Computed values

formula, space group, case, theory, remark, result, experiment
Li6PoO6, "R-3m, no. 166", -, HSE, -, theoretical least direct gap 3.15 eV; theoretical band gap with spin-orbit coupling 3.19 eV; theoretical least direct gap with spin-orbit coupling 3.19 eV, -
Ba2OsP2 (barium osmium phosphide), "I4/mmm, no. 139", at a pressure of 4 GPa, GGA-PBEsol, -, volume 27 Å³/atom, -
Tb3Ir4Ge13 (terbium iridium germanide), "Pm-3n, no. 223", -, r²SCAN, 4f levels left out, theoretical band gap 0.0 eV, -
strontium orthostannate, "Cmce, no. 64", -, HSE, -, theoretical band gap 4.6 eV, "optical gap = 4.6 eV (roughly, at an unstated temperature, by optical absorption)"
Rb2AgIrCl6 (rubidium silver iridium chloride), "Fm-3m, no. 225", -, r²SCAN+rVV10, -, distance to the next valence band 0.00 eV, -
Na2ZnSi3O8, "P2_1, no. 4", -, "a photodiode's simulation (drift-diffusion, with HSE06's gap and AMSET on r²SCAN's bands)", -, photodiode bandwidth 1.70 GHz; bandwidth-efficiency product 1.69 GHz; saturation current density 143.1 A/cm²; quantum efficiency at 193 nm 99 %, -
In7As5Sb2, "Immm, no. 71", "neutral antimony vacancy (V_Sb), cell size N_atoms = 28", r²SCAN, -, density of states within about 0.4 eV of the Fermi level 0.389 states/eV per atom, -
BiNi2FeO6 (bismuth nickel iron oxide), "R3, no. 146", -, r²SCAN+U, -, effective density of valence states at 300 K 1.7e+20 per cm³; distance to the next valence band of its spin 0.00 eV; distance to the valence top of the other spin 0.09 eV, -